Simulation summary

[r²SCAN+rVV10 with HSE06 band edges] film of Cu3TaSe4(110) [P-43m] on ZnSe(110) [F-43m]: VBO (film relative to the substrate) = 0.685 eV, CBO (film relative to the substrate) = 0.738 eV
[PET-OMat-S (machine-learned potential)] zirconium rhodium silicide (ZrRh5Si) (No. 123), Rh(Si)^{0} defect, pure-element reservoirs, 28-atom supercell: E_f = 3.74 eV
[r²SCAN-L] VAl intermetallic (No. 166): V/N = 14.3 A^3/atom
[r²SCAN+rVV10 shifted to the HSE06 gap] CdZnTeSe (No. 9): n(0) = 2.62, ε∞ = 6.86, index of refraction at 589 nm = 2.93, static electronic birefringence = 0.033, optical anisotropy Δn (589 nm) = 0.041, optical absorption edge at 1 μm⁻¹ (direct transitions only) = 1.88 eV
[r2SCAN meta-GGA] La2Rh4Sn3 intermetallic (No. 64): avg. Bader vol. (La) = 21.3 Å3, avg. Bader vol. (Rh) = 20.7 Å3, avg. Bader vol. (Sn) = 20.1 Å3
[r2SCAN meta-GGA] Y2Zn4GaAl3 intermetallic (No. 115): g(EF) = 0.23 per eV per atom
[r²SCAN+rVV10 with HSE06 band edges] BaYCuTe2Se (No. 63), H(i) defect, growth conditions giving the lowest defect formation energy: formation energy with the Fermi level at midgap = 1.92 eV
[r2SCAN meta-GGA] La4Pd12Al intermetallic (No. 229): reflectivity (450 nm) = 48 %, reflectivity (550 nm) = 48 %, reflectivity (633 nm) = 44 %, reflectivity (650 nm) = 44 %
[DD-RSH-CAM] Y4Si2O7S3 (No. 141), P(Si) defect: trap level Et − Ev (−1/+1) = 3.56 eV, trap depth Ec − Et (−1/+1) = 0.63 eV
[r2SCAN meta-GGA] PdCo8 intermetallic (No. 139), under biaxial strain of +1% in the (001) plane: V/N = 11.4 A^3/atom
[r2SCAN meta-GGA] Cr2Rh5Ir intermetallic (No. 55): V/N = 13.6 A^3/atom
[r²SCAN shifted to the HSE06 gap] Sm2O2(CO3) (Cmcm): na(589 nm) = 1.82, index of refraction along b at a wavelength of 589 nm = 1.91, c-axis refractive index at 589 nm = 1.90
[HSE06 hybrid DFT] zinc-blende cadmium telluride, (H(i)–Va(Te)) defect complex (remark: shallow levels aren't counted): most positive stable charge state = 3 e, most negative thermodynamically stable charge state = -1 e
[r2SCAN meta-GGA] silver platinum selenide (AgPt2Se3) (No. 164), T/K = 300: 50% thermal conductivity accumulation frequency at 100 nm grain size = 42 cm-1, 90% thermal conductivity accumulation frequency at 100 nm grain size = 155 cm-1
[LAK] AgLaPt2Al2 intermetallic (No. 164) (remark: doubtful: it includes the strain energy of another functional's geometry): ΔEf = -0.94 eV atom⁻¹
[SCAN+rVV10] NbMo7 intermetallic (No. 123): V/N = 15.8 A^3/atom
[r2SCAN meta-GGA] Mn2Pd2Au3 intermetallic (No. 12): V/N = 16.0 A^3/atom
[HSE06 + spin-orbit coupling] Ga0.6875Al0.3125N/Ga0.8125Al0.1875N heterojunction grown on Ga0.8125Al0.1875N(0001): CBO (second layer relative to the first layer) = -0.157 eV, calculated bandgap of the first layer = 3.85 eV, calculated bandgap of the second layer = 3.60 eV
[r²SCAN+U] Fe2O3 (Pna21): ΔEf = -1.67 eV atom⁻¹; vs experimental value: formation enthalpy -797.9 kJ/mol (acid solution calorimetry)
[r²SCAN+rVV10] CuBSe2(101) [I-42d] on a Gd2O3(110) [Ia-3] substrate: interface separation energy = 1.22 J/m², minimum interfacial distance = 1.82 Å, interface dipole = 1.69 eV
[PET-OMat-S (machine-learned potential)] Ti3NbRu2 (P4/mmm), on the lattice of Ti3NbCo2: stiffness matrix element C44 = 88.76 GPa, Poisson's ratio from the Hill-averaged bulk and shear moduli = 0.327, longitudinal sound velocity vl (polycrystalline) = 6.393 km/s, speed of sound (shear waves, polycrystal) = 3.244 km/s, θD from the mean sound velocity = 442.2 K
[r²SCAN+rVV10] RhSeCl (P3m1): dNN(Rh–Se) = 2.40 Å, dNN(Rh–Cl) = 2.52 Å
[r²SCAN+U] strontium manganese titanium oxide (Sr3Mn2TiO9) (No. 164), T/K = 300: κL ∥ a (within one 100 nm grain) = 6.5 W/m-K, κL along b in a single 100 nm grain = 6.5 W/m-K, lattice thermal conductivity κL of an individual 100 nm crystallite along the c axis = 6.1 W/m-K
[r²SCAN+U shifted to the HSE06 gap] Y2V2O7 (P-1): index of refraction at 32° to the a-axis for a wavelength of 589 nm = 1.90, refractive index at 52° from [001] at a wavelength of 589 nm = 2.10, refractive index at 589 nm in a direction 35° from the b axis = 2.22
[r2SCAN meta-GGA] pseudowollastonite-type strontium metasilicate: electron DOS effective mass = 0.47 m0, 300 K effective density of conduction-band states NC = 8.2e+18 cm^-3, CB1–CB2 separation = 1.38 eV, mh = 8.7 m0, mdh* = 12 m0, VB effective density of states at 300 K = 1.1e+21 cm^-3
[r2SCAN meta-GGA] MnBe12 (I4/mmm): nearest-neighbour Be–Be distance = 2.06 Å, dNN(Mn–Be) = 2.51 Å
[MACE-MPA-0 (machine-learned potential)] Ca2Ni2GaSn3 (Cm), at 0.5 GPa: V/N = 20.8 A^3/atom
[r2SCAN meta-GGA] Ti2Fe2RhPtAl2 (No. 115): C11 = 306 GPa, C12 = 78.0 GPa, C13 = 144 GPa, C33 = 237 GPa, C44 = 115 GPa, C66 = 57.5 GPa
[r²SCAN+U+rVV10] thallium manganese bromide (TlMnBr3) (No. 62): electron effective mass m* = 0.62 m0
[HSE06 hybrid DFT] ZnCm6Si2S14 (No. 143): calculated smallest valence-to-conduction band separation at the same k-point = 3.05 eV, calculated band gap with SOC = 2.85 eV
[r2SCAN meta-GGA] CrNiIr2 intermetallic (No. 123): Cr spin moment magnitude (with SOC) = 2.45 μ_B, Ni spin moment magnitude (with SOC) = 0.37 μ_B, Ir spin moment magnitude (with SOC) = 0.29 μ_B, total ms (with SOC) = 1.58 μB per formula unit
[r2SCAN meta-GGA] La3IrPt2 intermetallic (No. 12): λ_dip (reflectance) = 600 nm, minimum reflectance of the dip = 33 %